Computed values

[TM] orthorhombic Ti3VRu2Si4 (Amm2, #38), +3% uniaxial strain along [010]: magnetic moment = 0.09 Bohr magnetons per atom
[r2SCAN] rhombohedral Ca3RuO6 (R-3, #148): magnetic moment = 0.20 Bohr magnetons per atom
[r²SCAN+U] Sr3Fe3SbSi2O14 (P321): magnetic moment = 0.22 Bohr magnetons per atom
[HSE06] tetragonal Au3PS4 (I-42m, #121): magnetic moment = 0.00 Bohr magnetons per atom
[r²SCAN+rVV10] Cu2HgSiTeS3 (Cm): magnetic moment = 0.00 Bohr magnetons per atom
[r²SCAN+rVV10] orthorhombic MgPt2Sn2 (Pmmn, #59): magnetic moment = 0.00 Bohr magnetons per atom
[r2SCAN] orthorhombic ZrFeP (Pnma, #62): magnetic moment = 0.00 Bohr magnetons per atom
[r²SCAN+rVV10] rhombohedral CrSiTe3 (R-3, #148): magnetic moment = 0.60 Bohr magnetons per atom; vs expt.: saturation moment per atom 0.56 μB (single crystal, 2 K, vibrating sample magnetometry)
[r2SCAN] FeNi6Sb (P4/mmm): magnetic moment = 0.00 Bohr magnetons per atom
[r2SCAN] orthorhombic YNiCu (Cmcm, #63): magnetic moment = 0.00 Bohr magnetons per atom
[r2SCAN] monoclinic Ba2SmMgN3 (P21, #4) (remark: 4f moments left out): magnetic moment = 0.00 Bohr magnetons per atom
[PBEsol] Ta6AlBi (P4/mmm): magnetic moment = 0.00 Bohr magnetons per atom
[r2SCAN] Sr2Pb (C2/m): magnetic moment = 0.00 Bohr magnetons per atom
[mBEEF] trigonal LaMnSbO6 (P312, #149), -2% biaxial strain in the (0001) plane: magnetic moment = 0.33 Bohr magnetons per atom
[r2SCAN] orthorhombic Ce2InS5 (Pbam, #55): magnetic moment = 0.00 Bohr magnetons per atom
[HSEsol] tetragonal CaCdSe2 (P4/nmm, #129): magnetic moment = 0.00 Bohr magnetons per atom